Computed values

a film of AlGaN2(100) [wurtzite (11-20)] on CaPdF6(01-12) was studied in r2SCAN+rVV10, where its work of separation equals 2.33 J/m², its shortest distance across equals 1.75 Å and its interface dipole equals -1.05 eV.

Ba8As5Cl in I-4 was studied in r2SCAN+rVV10, where its electrons per atom (filled shells, Cl 3p) equals 5.8 and its band centre from the valence band top (filled shells, Cl 3p) equals -5.13 eV.

The (100) surface of Cd2HgS2Se in Cmc21 (12.6 Å film) was studied in HSE06, where its theoretical band gap equals 1.9 eV.

B1 Ba1 F1 O3 Zn1 in P-6 was studied in LDA, where its theoretical smallest direct gap equals 4.443 eV.

As measured, unstrained NiMoO4 (C2/m) has an ordered moment of 1.45 μB (for Ni, 1.5 K, neutron powder diffraction). wolframite-type NiMoO4 in P2/c (-1% biaxial strain in the (010) plane) was studied in r²SCAN (remark: not the ground state), where its largest spin moment on one atom equals 1.642 μB, its energy relative to the unstrained cell equals 1.905 meV/atom and its mean in-plane stress, positive in tension equals -2.945 GPa.

Within r2SCAN + SOC, As2 Ca1 Li4 in R-3m is found to have a valence split off energy of 0.26 eV, a valence spin splitting of 0.00 meV, a valence spin splitting coefficient α of 0.00 eV Å, a conduction spin splitting of 0.00 meV and a conduction spin splitting coefficient α of 0.00 eV Å.

Within r²SCAN, Au3 Ba1 Mg5 in Cmcm is found to have an elastic constant (C44) of 14.0 GPa, an elastic constant (C55) of 24.8 GPa and an elastic constant (C66) of 21.9 GPa.

Within r²SCAN, Be2 H6 Sr1 in C2/m is found to have an electron mass (at 6° from [101]) of 0.38 m_e, an electron mass (at 2° from [10−1]) of 0.42 m_e and an electron mass (along b) of 0.64 m_e.

An isolated Cu impurity in B1 N1 Pa1 in Cmcm was studied in r²SCAN, where its heat of solution of Cu equals 1.70 eV, its heat of solution of Cu at saturation equals 1.70 eV, its change of volume by one atom of Cu equals 8.7 Å³ and its excess of the heat at saturation over that from the element equals 0.00 eV.

Co1 Ir1 Ta1 Zn1 in F-43m was studied in r²SCAN, where its shear modulus equals 83.8 GPa, its Young's modulus equals 224 GPa, its Poisson ratio equals 0.34, its density equals 14.7 g/cm³, its hydrostatic bulk modulus equals 231 GPa and its universal anisotropy index equals 1.4.

Within r2SCAN+U, Mn1 O6 V2 Zr1 in P1 is found to have a shear modulus of 72.2 GPa, a Young's modulus of 192 GPa, a Poisson ratio of 0.33, a density of 5.16 g/cm³, a hydrostatic bulk modulus of 183 GPa and a universal anisotropy index of 0.08.

Bi4 S1 Se1 Te4 in P2/m was studied in SevenNet-0+D3(BJ) (machine-learned potential), where its bulk modulus equals 41 GPa.

melt-quenched amorphous Ge–Te–Se–S (22 at.% Ge, 5 at.% Te, 66 at.% Se and 7 at.% S) was studied in r²SCAN (remark: a learned potential made the glass), where its static dielectric constant equals 8.154.

amorphous Sb17Ge7Te76 was studied in r2SCAN+rVV10 (remark: a learned potential made the glass), where its density equals 5.767 g/cm³, its Young's modulus equals 20.983 GPa, its mean coordination equals 2.510, its mean bond length equals 2.832 Å and its formation energy equals 0.053 eV/atom.

Within r²SCAN, LiMnMoO4F in Cc is found to have a bulk modulus of 63 GPa.

Ge1 Sn3 in P-4m2 was studied in PBEsol + SOC, where its plasma energy equals 1.5 eV, its root mean square Fermi speed equals 0.62 ×10⁶ m/s, its coupling weighted logarithmic mean phonon energy equals 10 meV, its coupling weighted root mean square phonon energy equals 17 meV, its lambda times mean square phonon energy equals 15 meV² and its phonon energy below which half of lambda lies equals 15 meV.

Within r2SCAN+rVV10, S2 Sb2 Te1 in R3m is found to have a gap slope with pressure of -96.0 meV/GPa, a theoretical gap slope with log volume of 3.15 eV, a theoretical least direct gap slope with log volume of 3.20 eV and a hydrostatic bulk modulus of 32.8 GPa.

Within r²SCAN, LaCo2Sn2B in P4/mmm is found to have a lowest optical phonon at the zone centre (negative if imaginary) of 85.96 cm⁻¹.

Within r2SCAN+rVV10, C8H20I4N2Pb in P21/c is found to have a hole density of states mass of 0.76 m_e, an effective density of valence states at 300 K of 1.7e+19 per cm³ and a distance to the next valence band of 0.49 eV.

The (110) surface of lead zirconate in I4/mcm (O termination above Zr2O2, from the bulk band edges) was studied in r²SCAN, where its surface electron affinity equals 2.5 eV.

Within DD-RSH-CAM, Cl4 In2 Rb1 Tl1 in P2/m (under biaxial strain of +2.4% in the (010) plane) is found to have a theoretical band gap of 3.7 eV.

B2 Li2 O6 Sn1 in P-3 was studied in r2SCAN+rVV10 shifted to the HSE06 gap, where its refractive index at 589 nm (across c) equals 1.71 and its refractive index at 589 nm (along c) equals 1.64.

Within HSE06, the (100) surface of Al2 Ga3 In1 N6 in C2 (d_slab = 9.6 Å) is found to have a surface ionization energy of 6.4 eV.

ZnTe in F-43m was studied in full matrix elements in PBEsol, on HSE06's bands, where its electron mobility from full matrix elements equals 1300 cm²/(V s).